First-principles data

r2SCAN+rVV10 gives C15H16N2O3 [P-1, #2] a shortest H–N bond length of 1.02 Å, a shortest C–H bond length of 1.08 Å, a shortest C–O bond length of 1.26 Å, a shortest C–N bond length of 1.32 Å and a first-neighbor distance r(C–C) of 1.39 Å.
r²SCAN predicts that a neutral Nb vacancy in Nb3Ge2 [P4/mbm] (Nb-rich) has a ΔE_f of 1.66 eV.
r2SCAN+rVV10 predicts that BiCuO2 [P21/m, #11] has a K/G of 2.39, a v_l of 3.28 km s⁻¹, a v_t of 1.70 km s⁻¹, a mean sound velocity v_m of 1.90 km s⁻¹, a Debye temperature (Θ_D) of 226 K and a minimal lattice thermal conductivity (k_min) of 0.59 W m⁻¹ K⁻¹.
r2SCAN+rVV10 predicts that TlErCdCl6 [P-31c, #163] (remark: 4f levels left out) has a convex hull distance ΔE_hull of 29 meV/atom, a ρ of 4.29 g/cc and a formation energy per atom including spin-orbit coupling of -1.920 eV atom⁻¹.
HSE gives a vacancy–tellurium defect pair (V_In–Te_As) in CuAu-I ordered In0.5Ga0.5As (ordered alloy) (remark: v_In can rearrange into a lower defect) a pair binding energy for Te_As^+ + V_In^- -> (Te_As-V_In)^0 (energy released on pairing) of 0.85 eV, a pair binding energy for Te_As^+ + V_In^2- -> (Te_As-V_In)^- (energy released on pairing) of 1.10 eV and a pair binding energy for Te_As^+ + V_In^2- + e⁻ -> (Te_As-V_In)^2- (energy released on pairing) of 1.28 eV.
r2SCAN with HSE06 band edges gives Bi on Al's site in rhombohedral BiAlO3 [R3c] (remark: further charges may be stable) a ZPL (h⁺ capture at q = 0) of 2.32 eV, a reorganization energy for hole capture by the q = 0 defect of 0.76 eV, an average phonon energy ⟨ħω⟩ for hole trapping at a defect of charge 0 of 63 meV, a lower limit of the Huang-Rhys parameter for hole capture at q = 0 of 12.1, a crossing-point barrier for nonradiative multiphonon hole capture by the center in charge state 0 of 0.79 eV and an emission peak energy for radiative hole capture in charge state 0 of 1.55 eV.
B3LYP predicts that monoclinic Ga2S3 has a computed electronic band gap of 2.95 eV. Measurements on it find a band gap of 3.2 eV.
HSE predicts that Eu2(AsO4)(CO3) [P-1] has a computed min. direct gap of 0.20 eV.
r²SCAN predicts that RbK2PdF6 [P21/c, #14] has a number of electrons in occupied 2p states per F atom of 5.7 and a barycentre of the filled part of the F 2p band referenced to the valence band edge E_v of -3.63 eV.
r2SCAN+rVV10 gives CoCr3Te8 [C2/m, #12] a maximum local magnetic moment of 3.01 Bohr magnetons, a saturation magnetization of 0.00 T, an unsigned degree of spin polarisation at E_F of 0.00 % and a min(E_non-FM) − E_FM of -10 meV per magnetic atom.
r2SCAN+U+rVV10 gives Co2ClF3 [P2/m, #10] a heat of formation of -1.98 eV atom⁻¹.
r²SCAN gives Y6Ni2Au [Immm, #71] a heat of formation of -0.38 eV atom⁻¹.
r2SCAN + SOC predicts that AgCd2GaTe4 [I-42m, #121] (remark: The undoped crystal's own electrons and holes change the coefficient by 10 μV/K or more up to 10¹⁸ per cm³ at 900 K, and the second set's often at heavier doping and lower temperature too. Those values hang on the gap, and on giving electrons and holes the same relaxation time. r2SCAN usually makes a gap too narrow. HSE06 gives these bands a gap of 1.18 eV) has an intrinsic electron or hole concentration at 600 K of 4.4e+15 per cm³ and an intrinsic electron or hole concentration at 900 K of 1.2e+17 per cm³.
r²SCAN gives NaBe2Ni7ScAl12O36 [P-6, #174] a computed electronic band gap of 0.22 eV.
r²SCAN predicts that Rb2Li2PdO4 [C2/m, #12] has a heat of formation of -1.38 eV atom⁻¹.
r²SCAN predicts that Sc2InN [R-3m, #166] (uniaxial strain ∥ [0001]: +1%) has an average volume per atom of 17.3 A^3/atom.
r2SCAN with HSE06 band edges gives a phosphorus atom occupying a silicon lattice site (P_Si) in wadeite (K2ZrSi3O9) (in the growth limit that most favours this defect) (remark: further charges may be stable) an E_form at the VBM (q = +1) of -3.54 eV, an E_form at the VBM (q = 0) of 1.69 eV and an E_form at the VBM (q = -1) of 7.09 eV.
r2SCAN+rVV10 predicts that Ag2SnSe3 [Imm2, #44] has a computed electronic band gap of 0.00 eV. As measured, Ag2SnSe3 (phase not stated) has a band gap of 0.81 eV (293 K, photoelectric gap, photoconductivity).
revTPSS predicts that Y2Ni2GeSi [P-6m2] (remark: doubtful: it includes the strain energy of another functional's geometry) has a heat of formation of -0.81 eV atom⁻¹.
HSE gives ScGaF6 [Fm-3m, #225] a computed electronic band gap of 9.28 eV.
r²SCAN predicts that diaspore (AlO(OH)) [Pnma, #62] (temperature: 300) has a κ_L along c at 300 K (r2SCAN-BTE) of 44.03 W m⁻¹ K⁻¹. In experiments on AlO(OH) (Pmn21), the thermal conductivity is 10.9 W/(m K) (polycrystal, 295 K, time-domain thermoreflectance).
r²SCAN predicts that Ba3Pt2Sn7 [Cmmm, #65] has a bandwidth of hyperbolic dispersion of 0.00 eV and an average interband contribution to Im(ε) in the 800–2500 nm range of 33.
r2SCAN+rVV10 predicts that an ordered Cd0.25Zn0.75Se(010) slab [Amm2, #38] (top layer CdZnSe2, then Se and, on the other side, top layer Se, then 2 Zn) has a mean specific surface energy of 0.51 J m-2 and a mean tensile surface stress averaged over in-plane directions of 0.4 N/m.
r2SCAN+rVV10 shifted to the HSE06 gap predicts that K3ErSc2Te6 [C2/m, #12] has a long-wavelength limit of the optical refractive index n_∞ of 2.57, a clamped-ion dielectric permittivity ε(∞) of 6.58, an index of refraction at 589 nm of 2.95, a Δn (long-wavelength limit) of 0.222, a Δn(589 nm) of 0.463 and a direct-transition absorption onset at α = 1 × 10⁴ cm⁻¹ of 2.42 eV.
PBEsol+DMFT predicts that SrNbNO2 [Ima2] has a largest long-lived d-shell local moment in the paramagnetic state of 0.030 Bohr magnetons and a maximum equal-time d-shell moment of 1.468 Bohr magnetons.
r2SCAN+rVV10 gives Pu4PCl5 [C2/m, #12] a splitting between the top valence band and the next same-spin band of 0.00 eV.
r²SCAN predicts that Ba12Pd6Sn [Im-3, #204] has a log-log slope of magnetic moment versus volume of 0.29 and a modulus of hydrostatic compression of 18.5 GPa.
GGA-PBEsol predicts that CoPtNi2Ge2 [P4mm] has an average volume per atom of 12.7 A^3/atom.
r²SCAN gives a phosphorus atom occupying a selenium lattice site (P_Se) (next to 3 Cu and 1 Mn) in Cu6MnWSe8 [P-4m2, #115] (1/16 substitution) a total magnetic moment per cell of 5 Bohr magnetons and a maximum site-projected spin moment of 3.552 Bohr magnetons.
r²SCAN gives Li2IrTeSe5 [P-1] a computed electronic band gap of 0.00 eV.
r2SCAN with HSE06 band edges gives an erbium atom occupying a strontium lattice site (Er_Sr) in Sr2Al6O11 [Pnnm, #58] (Wyckoff position 4g (0.04, 0.15, 0), chemical potential limit giving the lowest defect formation energy) (remark: further charges may be stable) a formation energy (E_F = E_g/2) of 0.34 eV.
r²SCAN gives K4PbPu3O12 [Im-3m, #229] an elastic constant C11 of 215 GPa, an elastic constant C12 of 41.7 GPa and an elastic constant C44 of 28.9 GPa.